Calculated properties

Within r²SCAN+U+rVV10, CrOBr2 (space group Immm, #71) is found to have a Cr–O nearest-neighbor distance of 1.79 angstrom and a Cr–Br nearest-neighbor distance of 2.52 angstrom.
Within r2SCAN meta-GGA, Sr2Zn6In (space group P-3m1) is found to have a modulus of elasticity in shear of 15.1 GPa, an E of 41.1 GPa, a Poisson ratio of 0.36, a density ρ of 5.97 g/cc, a bulk modulus of 50.3 GPa and a universal anisotropy factor AU of 7.0.
LiAc2HS3 (space group Immm, #71) was studied in r2SCAN meta-GGA, where its effective mass of electrons along the crystallographic a axis equals 0.39 m₀, its me* along b equals 0.40 m₀ and its c-axis electron effective mass equals 1.3 m₀.
Electrons as charge carriers in strontium hexafluorogermanate (space group R-3, #148) was studied in r²SCAN + SOC, where its Seebeck coefficient at 900 K and a carrier concentration of 1e+18 cm⁻³ equals -578 μV K⁻¹, its Seebeck coefficient at 900 K and a carrier concentration of 1e+19 cm⁻³ equals -381 μV K⁻¹, its Seebeck coefficient at 900 K and a carrier concentration of 1e+20 cm⁻³ equals -193 μV K⁻¹ and its Seebeck coefficient at 900 K and a carrier concentration of 1e+21 cm⁻³ equals -58 μV K⁻¹.
Within r²SCAN shifted to the HSE06 gap, Ga2(HPO3)3·4H2O (space group P21) is found to have a static refractive index n(0) of 1.55, an electronic contribution to the dielectric constant of 2.41, a refractive index at 589 nm of 1.56, a long-wavelength Δn of 0.013, a birefringence at 589 nm of 0.013 and an Abbe no. of 73.
Sc2Zn15Ga2 (space group R-3m, #166) was studied in r2SCAN meta-GGA, where its abs(CQ) for Ga equals 29.3 MHz and its highest pure quadrupole resonance frequency of gallium equals 14.7 MHz.
CuMgRhO4 (space group Imma) was studied in r²SCAN+U, where its electric field gradient Vzz at Cu equals -14.5 ×10²¹ V/m², its EFG asymmetry parameter η at the Cu site equals 0.11, its abs(CQ) for Cu equals 77.0 MHz, its highest pure quadrupole resonance frequency of copper equals 38.6 MHz, its electric field gradient Vzz at Mg equals 0.23 ×10²¹ V/m² and its EFG asymmetry parameter η at the Mg site equals 0.09.
Ra4PoI5 (space group Immm, #71) was studied in r²SCAN+rVV10, where its L* value equals 35, its color coordinate a* equals -1, its color parameter b* equals -8 and its C* equals 8.
Within r²SCAN+rVV10, InAlSb2 (space group I-42d, #122) (calculated at 300 K) is found to have a lattice thermal conductivity κL of 15 W/m·K, a monoisotopic lattice thermal conductivity of 15 W/m·K, a lattice thermal conductivity at a grain size of 100 nm of 4.3 W/m·K, a lattice heat diffusivity of 12 mm²/s, a constant-volume heat capacity of 1.23 MJ/(m³ K) and an anharmonic linewidth/frequency (heat-capacity-weighted, %) of 0.60.
In the lab, YCo4Si (hexagonal CaCu5-type, P6/mmm) shows a saturation moment per atom of 0.4483 μB (powder, 5 K, SQUID magnetisation). Within r²SCAN + SOC, YCo4Si (space group P-6m2) is found to have a magnetocrystalline anisotropy constant of 1.13 MJ/m³, an anisotropy field of 3.6 T, a hardness parameter κ of 1.52, a theoretical maximum energy product of 123 kJ/m³ and a magnetic polarization J (spin only) of 0.79 T.
Within r2SCAN meta-GGA, Zr15WO9N16 (space group R3, #146) is found to have a ΔE vs. competing phases of 30 meV per atom.
Within r2SCAN meta-GGA, Sc2GaC (space group C2/c, #15) is found to have an average Sc Bader charge of 1.65 e, an average Ga Bader charge of -1.08 e and an average C Bader charge of -2.21 e.